{"formula": "In2Li2SiSe6", "sg": "#9", "xc": "r2SCAN+rVV10", "total magnetic moment per atom [μ_B/atom]": 0.00}
{"formula": "cubic BaSi2", "xc": "r2SCAN", "remark": "without LO-TO splitting", "highest-frequency Γ mode without LO–TO splitting [cm-1]": 351, "expt.": "BaSi2 (orthorhombic, Pnma): highest zone-centre phonon 486 cm⁻¹ (film, Raman microscopy)"}